DFT results

We ran r²SCAN+rVV10 on hexagonal BaCuAs (P6_3/mmc) and found that its mean Bader basin volume (Ba) is 26.4 Å³, its mean Bader basin volume (Cu) is 18.2 Å³ and its mean Bader basin volume (As) is 29.5 Å³. In the lab, YPt (Pnma) shows a formation enthalpy of -208 kJ/mol (powder, direct synthesis calorimetry at 1473 K). When FeB-type YPt is calculated with r2SCAN, the formation energy is -1.4 eV per atom. When Pr on Ag's site in AgInGeTe4 (I-4) (in the growth that favours it most) is calculated with r²SCAN+rVV10 with HSE06 band edges (remark: further charges may be stable), the formation energy with Fermi level at valence band top (charge +2) is 1.35 eV and the formation energy with Fermi level at valence band top (charge +1) is 2.09 eV. We ran HSE06 on orthorhombic Hf2Zr4MnSn2 (Amm2) and found that its volume is 21 Å³ per atom. We ran r2SCAN on tetragonal Zr3Se (I-4) and found that its shear modulus is 53.8 GPa, its Young's modulus is 140 GPa, its Poisson ratio is 0.30, its density is 7.05 g/cm³, its hydrostatic bulk modulus is 117 GPa and its universal anisotropy index is 0.14. When hexagonal Ag2TiNbS4 (P6_3/mmc) is calculated with r²SCAN+rVV10 (remark: the magnetic order is undecided), the largest atomic moment is 0.24 μB, the magnetisation is 0.00 T, the size of the spin polarisation at Fermi level is 0.00 % and the lead of parallel spins over the best other order is -3 meV per magnetic atom. We ran PBEsol on GdPt3 (Pm-3m) and found that its plasma energy (carriers by spin, each) is 3.5 eV, its states at Fermi level (carriers by spin, each) is 0.38 per eV per atom, its electron phonon coupling lambda (carriers by spin, each) is 0.26 and its transport electron phonon coupling (carriers by spin, each) is 0.29. Experiment gives the (10-10) surface of GaN (P63mc) a surface electron affinity of 4.06 eV ((10-10) face, scanning tunnelling spectroscopy in vacuum). Experiment gives GaN (P63mc) a surface ionisation energy of 7.5 eV (p-type; sum of electron affinity and band gap). We ran HSE06, as a correction to r²SCAN+rVV10 on the (10-10) surface of wurtzite GaN (P63mc) and found that its surface ionisation energy by HSE06 is 6.39 eV and its surface electron affinity by HSE06 is 3.15 eV. We ran r2SCAN on monoclinic Ta2Nb5 (C2/m) and found that its bulk modulus is 183 GPa. When cubic LiNbOsPb (F-43m) is calculated with PBEsol, the elastic constant C44 is 73.97 GPa, the Poisson's ratio (Hill average) is 0.344, the longitudinal speed of sound in a polycrystal is 4.386 km/s, the transverse speed of sound in a polycrystal is 2.140 km/s and the elastic Debye temperature is 282.8 K. When 99Ru Mössbauer spectroscopy of tetragonal NiRuP (P4/nmm) is calculated with r2SCAN, the isomer shift against Ru metal (Ru) is -0.44 mm/s, the quadrupole coupling (Ru) is 0.20 mm/s, the field gradient Vzz (Ru) is 2.56 ×10²¹ V/m² and the field gradient's asymmetry (Ru) is 0.47. We ran r2SCAN on hexagonal FePt3 (P6_3/mmc) and found that its electrons per atom (filled shells, Fe 3d) is 6.4, its band centre from the Fermi level (filled shells, Fe 3d) is -4.13 eV, its electrons per atom (filled shells, Pt 5d) is 9.0 and its band centre from the Fermi level (filled shells, Pt 5d) is -3.66 eV. When tetragonal YScSe (P4/nmm) is calculated with r2SCAN, the density of states within about 0.2 eV of the Fermi level is 0.761 states/eV per atom. We ran MACE-MPA-0 (machine-learned potential) on La2Ni4ZnGa3 (P-4m2) (+2.4% uniaxial strain along [110], other dimensions held) and found that its energy relative to the unstrained cell is 2.666 meV/atom and its uniaxial stress, positive in tension is 1.971 GPa. We ran r2SCAN on monoclinic potassium iron disulfide (C2/c) (for T = 300 K) and found that its cubic forces at classical thermal displacements percent of harmonic is 21, its four phonon percent of heat carrying phonons scattering is 20 and its tunnelling percent of conductivity is 10. When cubic EuPd5 (F-43m) is calculated with HSE06, the net magnetic moment is 1.0 μB per atom. We ran r2SCAN on LaNi6Ge4 (P-6m2) and found that its permittivity at 633 nm (ε1) is -0.79 and its permittivity at 633 nm (ε2) is 18. When tetragonal titanium orthosilicate (I4_1/a) is calculated with PBEsol, the lowest optical phonon at the zone centre (negative if imaginary) is 225.6 cm⁻¹. We ran r2SCAN on BaNd2PtO5 (P4/mbm) (at 600 K) and found that its frequency below which heat is carried (50%) is 61 cm-1 and its frequency below which heat is carried (90%) is 379 cm-1. When an Al-on-Zr substitution in reidite (zirconium(IV) silicate) (I4_1/a) is calculated with r²SCAN with HSE06 band edges (remark: further charges may be stable), the transition level above valence band (0/-1) is 1.27 eV and the transition level below conduction band (0/-1) is 4.71 eV. We ran DD-RSH-CAM with spin-orbit coupling on orthorhombic Ba2CdTe3 (Pnma) and found that its theoretical excess of the least direct gap over the band gap by DD-RSH-CAM is 0.00 eV. When tetragonal FeRh6Ir (P4/mmm) is calculated with r2SCAN, the states at the Fermi level is 0.82 per eV per atom. When Ag7AuF12 (Immm) is calculated with r2SCAN, the net spin moment (with spin-orbit coupling) is 0.08 μB per formula unit. We ran r2SCAN on rhombohedral Nb7Pt (R-3m) and found that its bulk modulus is 194 GPa. We ran HSE06 on cubic rhodium triphosphide (Im-3) and found that its theoretical band gap is 0.0 eV. We ran r²SCAN+U on rhombohedral CaMn2SnO6 (R3) (for T = 600 K) and found that its median free path (heat carriers) is 20 nm, its median speed (heat carriers) is 3.4 km/s and its median lifetime (heat carriers) is 4.9 ps. We ran r2SCAN on monoclinic Fe4Rh (C2/m) and found that its wavelength (dip in reflectance) is 440 nm and its reflectance (dip in reflectance) is 52 %. We ran HSE06 on a Hf–H defect pair (Hf_In–H_i) in c-diindium trioxide and found that its binding energy (positive if they attract) (Fermi level at the host's own trapped hole's level) is -0.33 eV, its binding energy (positive if they attract) (Fermi level at mid-gap) is -0.33 eV, its binding energy (positive if they attract) (Fermi level at the conduction band's bottom) is -0.33 eV and its binding energy (positive if they attract) (between neutral defects) is -0.33 eV. When K2PaWO6 (Fm-3m) is calculated with r2SCAN, the volume is 14 Å³ per atom. When InTeS (Cmcm) (at 1.5 GPa) is calculated with PBEsol, the density of states within about 0.2 eV of the Fermi level is 0.232 states/eV per atom. When M-type gadolinium orthotantalate is calculated with r2SCAN, the rms displacement along one axis at 298 K (Gd) is 0.063 Å, the rms displacement along one axis at 298 K (Ta) is 0.058 Å and the rms displacement along one axis at 298 K (O) is 0.078 Å. When conduction electrons in fluorite-type radium difluoride is calculated with r²SCAN with spin–orbit coupling, the Seebeck coefficient at 300 K (doping 1e+18 per cm³) is -386 μV/K, the Seebeck coefficient at 300 K (doping 1e+19 per cm³) is -197 μV/K and the Seebeck coefficient at 300 K (doping 1e+20 per cm³) is -60 μV/K.